| crystal | symmetry | case | method | remark | result | experiment |
|---|---|---|---|---|---|---|
| Ba2ZnTeO6 | Fm-3m | - | DD-r2SCANH with spin-orbit coupling | - | theoretical band gap Eg 3.64 eV | Ba2ZnTeO6 (12-layer polytype, R-3m): band gap = 3.52 eV (powder, UV-visible absorption) |
| KZrSe2 | R-3m | - | HSE06 hybrid DFT | - | volumetric mass density 4.74 g/cm^3 | - |
| rutile-type iridium oxide | - | - | DFT-LDA | - | lowest q = 0 optical phonon frequency ν_opt (minus sign if imaginary) 154.7 cm^-1 | - |
| ordered Li2Se0.5S0.5 | R-3m | 1 + 1 superlattice | GGA-PBEsol | - | average electronic part of the relative permittivity 4.212; average lattice thermal conductivity at 300 K 8.008 W m⁻¹ K⁻¹; κ_lat ⊥ c at 300 K 8.684 W m⁻¹ K⁻¹; c-axis κ_lat at 300 K 6.656 W m⁻¹ K⁻¹; mean κ_lat of the monoisotopic crystal at T = 300 K 8.441 W m⁻¹ K⁻¹; zero-frequency electronic refractive index (directional average) 2.052 | - |
| ScInSi2O7 | C2 | +2% biaxial strain in the (010) plane, other dimensions held | GGA-PBE | doubtful | hole conductivity effective mass (directional harmonic mean) 2.453 m_e | - |
| HfNiSi | F-43m | at 4 GPa | GGA-PBE | - | lowest q = 0 optical phonon frequency ν_opt (minus sign if imaginary) 245.3 cm^-1 | - |
| rhombohedral sodium azide | - | at 2.5 GPa | r2SCAN meta-GGA | - | me* 1.41 m_e | - |
| lutetium tantalate (LuTaO4) | P-1 | - | GGA-PBEsol | - | volumetric mass density 10.03 g/cm^3 | LuTaO4 (phase not stated): density = 9.75 g/cm³ |
| Na2Li4Au3In3 | I-4m2 | - | r2SCAN, from the optical spectrum | - | intraband plasma frequency 6.31 eV | - |
| LaO(IO3) | Cc | - | r2SCAN+D4 | - | ΔE vs. competing phases 50 meV per atom | - |
| zinc-blende aluminum phosphide | - | - | HSE06 hybrid DFT | - | theoretical band gap Eg 2.29 eV | band gap = 2.45 eV (300 K, indirect absorption edge) |
| SrHgO2 | R-3m | -0.75% biaxial strain in the (0001) plane | GGA-PBEsol | - | cell volume per atom 19.7 Å³/atom | unstrained SrHgO2 (P3221): volume = 20.14 Å³/atom (diffraction) |